Calculated properties

r2SCAN run on Ti6Al4C7 (P-6m2) finished: shear modulus = 148 GPa, Young's modulus = 353 GPa
r2SCAN run on YZr2Sn (Cmcm) finished: shear modulus = 47.3 GPa, Young's modulus = 118 GPa, Poisson's ratio ν = 0.25, theoretical density = 6.29 g/cm^3, modulus of hydrostatic compression = 78.8 GPa, universal anisotropy index (5G_V/G_R + K_V/K_R − 6) = 0.82
r²SCAN+rVV10 run on AsS (arsenic monosulfide) (P212121) finished: shear modulus = 5.2 GPa, Young's modulus = 13.1 GPa, Poisson's ratio ν = 0.26, theoretical density = 3.21 g/cm^3, modulus of hydrostatic compression = 8.8 GPa, universal anisotropy index (5G_V/G_R + K_V/K_R − 6) = 0.40 [experiment: AsS (P21/c): bulk modulus 10.5 GPa (single crystal, hydrostatic single-crystal X-ray diffraction to 5.4 GPa); AsS (realgar, P21/c): density 3.6 g/cm³ (given as specific gravity)]
r2SCAN run on BaAgAl3 (I4mm) finished: shear modulus = 34.2 GPa, Young's modulus = 85.4 GPa, Poisson's ratio ν = 0.25, theoretical density = 4.61 g/cm^3, modulus of hydrostatic compression = 56.7 GPa, universal anisotropy index (5G_V/G_R + K_V/K_R − 6) = 0.65
r2SCAN run on Ca8PN4 (F-43m) finished: shear modulus = 11.8 GPa, Young's modulus = 32.9 GPa, Poisson's ratio ν = 0.40, theoretical density = 2.31 g/cm^3, modulus of hydrostatic compression = 52.3 GPa, universal anisotropy index (5G_V/G_R + K_V/K_R − 6) = 3.4
r2SCAN run on Mn4Co3 (I4/mmm) finished: shear modulus = 102 GPa, Young's modulus = 254 GPa
r2SCAN run on BaHf4N6 (Cmcm) finished: shear modulus = 110 GPa, Young's modulus = 278 GPa
r2SCAN run on YCrOSe2 (C2/m) finished: shear modulus = 54.0 GPa, Young's modulus = 137 GPa, Poisson's ratio ν = 0.27, theoretical density = 5.94 g/cm^3, modulus of hydrostatic compression = 100 GPa, universal anisotropy index (5G_V/G_R + K_V/K_R − 6) = 0.37
r2SCAN run on Ba2Ge5N8 (Pmn21) finished: shear modulus = 69.2 GPa, Young's modulus = 177 GPa, Poisson's ratio ν = 0.28, theoretical density = 5.74 g/cm^3, modulus of hydrostatic compression = 133 GPa, universal anisotropy index (5G_V/G_R + K_V/K_R − 6) = 0.34
PBEsol run on ScHf6N (C2/c) finished: shear modulus = 69 GPa, Young's modulus = 173 GPa
r2SCAN run on YAl3O6 (C2/c) finished: shear modulus = 90 GPa, Young's modulus = 230 GPa
r2SCAN run on Pt7Ag (Fm-3m) finished: shear modulus = 71.1 GPa, Young's modulus = 195 GPa, Poisson's ratio ν = 0.37, theoretical density = 19.8 g/cm^3, modulus of hydrostatic compression = 249 GPa, universal anisotropy index (5G_V/G_R + K_V/K_R − 6) = 0.26